| Formula | Space group | Case | Method | Remark | Result | measured |
|---|---|---|---|---|---|---|
| BaS2 (barium disulfide) | C2/c, #15 | Ba vacancy | r²SCAN+rVV10 with HSE06 band edges | further charges may be stable | unpaired electron count at charge +2 0.00; unpaired electron count at charge 0 2; unpaired electron count at charge -1 1; unpaired electron count at charge -2 0.00 | - |
| CaIr2Zn4 | I4/mmm | - | DFT-r2SCAN | - | ⟨V_Bader⟩(Ca) 12.5 Å3; ⟨V_Bader⟩(Ir) 21.2 Å3; ⟨V_Bader⟩(Zn) 13.6 Å3 | - |
| BeCr2O4 (beryllium chromite) | Fd-3m, #227 | temperature: 300 | Boltzmann equation in PET-OMat, on a structure that the potential relaxed and DFT didn't | - | proportion of lattice thermal conductivity due to interband phonon tunnelling at 300 K (Boltzmann transport, machine-learned interatomic potential) 2.17 %; 4-phonon scattering normalised by total scattering for heat-transporting modes at 300 K (phonon Boltzmann equation, MLFF) 3.6 %; cutoff MFP giving half of the total lattice thermal conductivity at 300 K by the BTE with a machine-learned force field 63.7 nm; phonon thermal conductivity along a at 300 K from the BTE with MLIP force constants 29.92 W/m-K; MLIP-based phonon thermal conductivity in the b direction at 300 K from Boltzmann transport theory 29.92 W/m-K; phonon thermal conductivity along the c axis at 300 K from the BTE with an ML potential 29.92 W/m-K | - |
| Zn8In7BP8S8 | P1 | - | DFT-HSE06 | - | magnetization M 0.00 Bohr magnetons per atom | - |
| Ca2LaAgF8 | I4/mmm | - | DFT-PBEsol | - | volume per atom 14.4 Å3/atom | - |
| HfGa2 | Cmcm, #63 | - | DFT-PBEsol | - | density of states within about 0.2 eV of the Fermi energy 0.516 states/eV per atom | - |
| CoIrZnGe | F-43m, #216 | - | DFT-r2SCAN | - | ħω_p (intraband, unscreened) 4.92 eV; lowest volume plasmon energy E_p 19.98 eV; plasmonic figure of merit −ε′/ε″ at 633 nm 0.18; fraction of incident sunlight absorbed by an opaque specimen 43 %; visible light transmittance of a 10 nm film 25 %; average interband ε₂ between 800 and 2500 nm 23 | - |
| RuSn2 | I4/mcm, #140 | under biaxial strain of +1% in the (110) plane | PET-OMAD-S (machine-learned potential) | - | volume per atom 19.4 Å3/atom | unstrained RuSn2 (I4/mcm): volume 19.37 Å³/atom (diffraction) |
| kesterite Ag2ZnSiS4 | - | uniaxial strain ε = -0.8% along [110] | DFT-HSE06 | - | calculated E_g^dir 2.960 eV; strain energy per atom 0.269 meV/atom; uniaxial stress (tension positive) -0.509 GPa | unstrained Ag2ZnSiS4 (Pc): optical gap 3.28 eV (at an unstated temperature, by diffuse reflectance spectroscopy) |
| a-Ge0.2Si0.22Te0.58 | - | - | r²SCAN+rVV10 | a learned potential made the glass; this method failed its lab check; its conductivities tend to be low | diffuson thermal conductivity (Allen-Feldman) at 300 K 0.130 W/m-K; coefficient of thermal diffusivity at 300 K 0.111 mm²/s | - |
| BaAg3Sb2 | C2/m | - | DFT-HSE06 | - | calculated energy gap including spin-orbit interaction 0.00 eV | - |
| Ti2VMo6 | C2/m, #12 | - | DFT-r2SCAN | - | mean net atomic charge of Ti from Bader analysis 1.12 e; mean net atomic charge of V from Bader analysis 0.54 e; mean net atomic charge of Mo from Bader analysis -0.46 e | - |
| Fe2NiB | I-4, #82 | uniaxially strained by +4.5% along [100], zero transverse strain | DFT-r2SCAN | - | magnetization M 1.43 Bohr magnetons per atom | - |
| BaCu2Al | R-3m, #166 | - | SevenNet-l3i5 (machine-learned potential) | - | G_VRH 18.47 GPa; Hill-averaged Young's modulus 49.37 GPa; stiffness matrix element C11 106.6 GPa; stiffness matrix element C12 48.24 GPa; stiffness matrix element C13 25.03 GPa; stiffness matrix element C33 65.72 GPa | - |
| Ni4AuS8 | F-43m | neutral Au-on-Ni antisite, 26-atom cell | DFT-r2SCAN | - | average outward displacement of the defect's nearest neighbors 0.171 Å; greatest distance moved by any host atom 0.202 Å | - |
| Ca2LaZn9 | R-3m, #166 | - | DFT-r2SCAN | - | mean net atomic charge of Ca from Bader analysis 1.31 e; mean net atomic charge of La from Bader analysis 1.37 e; mean net atomic charge of Zn from Bader analysis -0.44 e | - |
| Pd6CuIn5 | Immm | - | DFT-r2SCAN | - | 4d orbital population per Pd atom (occupied states) 9.4; normalized first moment of the occupied Pd 4d projected density of states about E_F -3.26 eV; 3d orbital population per Cu atom (occupied states) 9.8; normalized first moment of the occupied Cu 3d projected density of states about E_F -2.26 eV; 5s orbital population per In atom (occupied states) 1.0; normalized first moment of the occupied In 5s projected density of states about E_F -6.73 eV | - |
| GdFe2B2(101) surface | I4/mmm, #139 | slab thickness = 10.0 Å | DFT-r2SCAN | doubtful: this method may have relaxed the cell to another structure than the given one | surface energy σ 2.22 J/m^2 | - |
| ZnV4S8 | F-43m, #216 | - | r²SCAN+SOC | - | V orbital moment for magnetization along the a axis -0.016 μ_B | - |
| NaCm(SeO4)2 | P-1, #2 | - | r²SCAN shifted to the HSE06 gap | - | refractive index at 21° from [001] at a wavelength of 589 nm 1.76; refractive index at 589 nm in a direction 8° from the b axis 1.76; n(589 nm) at 16° from the a axis 1.81 | - |
| Pt8In(100) surface | I4/mmm, #139 | slab thickness = 12.6 Å | DFT-PBEsol | - | density of states within about 0.2 eV of the Fermi energy 1.230 states/eV per atom | - |
| ScSn | I41/amd, #141 | - | DFT-r2SCAN | - | DOS at the Fermi level (SOC included) 0.27 per eV per atom | - |
| Ni8AlSi2 | Immm, #71 | - | DFT-r2SCAN | - | orbital-resolved DOS at E_F for Ni 3d (eV⁻¹ per Ni atom) 0.49; orbital-resolved DOS at E_F for Al 3p (eV⁻¹ per Al atom) 0.19; orbital-resolved DOS at E_F for Si 3p (eV⁻¹ per Si atom) 0.21 | - |
| MnFe2CoNi2(110) surface | P4/mmm, #123 | slab thickness = 5.2 Å | PBEsol+DMFT | - | maximum long-time d-shell magnetic moment in the paramagnetic phase 3.891 μ_B; largest instantaneous d-electron local moment 3.976 μ_B | - |